Simulation summary

| Formula | Symmetry | System | Functional | Result | experiment |
|---|---|---|---|---|---|
| Cs2AgLaCl6 | Fm-3m | - | hybrid DFT (HSE06) | calculated energy gap 5.19 eV | - |
| BeTe | F-43m | - | r2SCAN+rVV10 | static relative permittivity 8.1 | - |
| C1 I1 Y1 | C2/m | - | r2SCAN+rVV10 | atomic volume 24.5 A^3/atom | volume = 24.03 Å³/atom (diffraction) |
| O6 Pa2 Sr1 | Pnma | - | DFT (r2SCAN) | ρ 7.33 g/cc; energy relative to competing phases 89 meV per atom; E_coh per atom 7.26 eV per atom | - |
| Ga1 In1 N4 Sc2 | Cmmm | neutral missing N atom (next to 1 Ga, 1 In and 4 Sc), 32-atom cell | mBJ | calculated largest spacing between adjacent energy levels near the Fermi level 1.265 eV; calculated E_gap (HOMO-LUMO) 0.000 eV | - |
| silver aluminum sulfide (AgAlS2) | P3m1 | +0.75% uniaxial strain along [0001] | DFT (PBE) | E_strain 0.449 meV per atom; uniaxial stress (tension positive) 1.074 GPa | - |
| La1 Nb1 O6 Ti1 | P3 | - | PET-OMat, quasi-harmonic to first order (on a structure that the potential relaxed and DFT didn't) | average linear thermal expansion coefficient at room temperature (machine-learning potential) 5.2 ppm/°C; MLIP-predicted mean CLTE, 300 K to 1000 K 6.2 ppm/°C; αa(300 K) from a machine-learned interatomic potential 3.9 ppm/°C; b-axis CTE at room temperature (ML potential) 3.9 ppm/°C; MLIP-predicted c-axis CTE at room temperature 7.7 ppm/°C | - |
| B1 Fe3 Pd1 | Pm-3m | - | DFT (r2SCAN) | ρ 7.85 g/cc; energy relative to competing phases 319 meV per atom; E_coh per atom 4.73 eV per atom; D(EF) 0.70 per eV per atom | - |